Ir2La3 (space group P-3m1) / r²SCAN / volume per atom: 27.8 A^3/atom
Fe4NiGa2 (space group R-3m) / r²SCAN / volume per atom: 12.1 A^3/atom
Ca2MnAlO6 (space group P21/c) / r2SCAN+U / volume per atom: 10.3 A^3/atom
CoMnZrGe (space group F-43m), under biaxial strain of +3% in the (001) plane / r²SCAN / volume per atom: 14.1 A^3/atom
CdBe2Te3 (space group Cc) / HSE / volume per atom: 26.0 A^3/atom
CoFe5B2 (space group Pmmm) / r²SCAN / volume per atom: 9.9 A^3/atom
Rh4TiHfMg2 (space group P4/mmm) / r²SCAN / volume per atom: 15.2 A^3/atom
In2Ra3O5Br2 (space group I4/mmm) / r²SCAN / volume per atom: 21.0 A^3/atom
ordered ScTe0.5Se0.5 (space group R-3m) / GGA-PBEsol / volume per atom: 22.0 A^3/atom
C4H6N2S2Sn (space group Pmmn), at 3 GPa / HSE06+D3 / volume per atom: 12.0 A^3/atom; vs experiment: C4H6N2S2Sn (Pmmn) at ambient pressure: volume = 13.92 Å³/atom (174 K, diffraction)
Cs2MgSe2O6 (space group R-3m) / r²SCAN / volume per atom: 17.6 A^3/atom
MnSbS2Br (space group C2/m) / r²SCAN / volume per atom: 23.5 A^3/atom; vs experiment: volume = 23.38 Å³/atom (diffraction)
ZnCu2SiTe2S2 (space group C2) / r2SCANh / volume per atom: 21.9 A^3/atom
RbK2CoO4 (space group I-42m) / r2SCAN+U / volume per atom: 18.5 A^3/atom
GaCuPd2 (space group P4/mmm), under biaxial strain of -1.6% in the (001) plane / r²SCAN / volume per atom: 13.6 A^3/atom
Pa3ScN6 (space group Cmc21) / r²SCAN / volume per atom: 14.2 A^3/atom